Calculated properties

With HSE, we obtain for NbSi3C4 in R3m a volume per atom of 11.2 Å³/atom.

Calculations on Hg2As3P in P2_1 with r²SCAN yield a volume per atom of 26.4 Å³/atom.

With r²SCAN, we obtain for AlPtMn2 in Pnma a volume per atom of 14.3 Å³/atom.

With r²SCAN+rVV10, we obtain for C5H5CoN7O2 in P2_1/c a volume per atom of 10.1 Å³/atom. As measured, it has a volume of 10.47 Å³/atom (293 K, diffraction).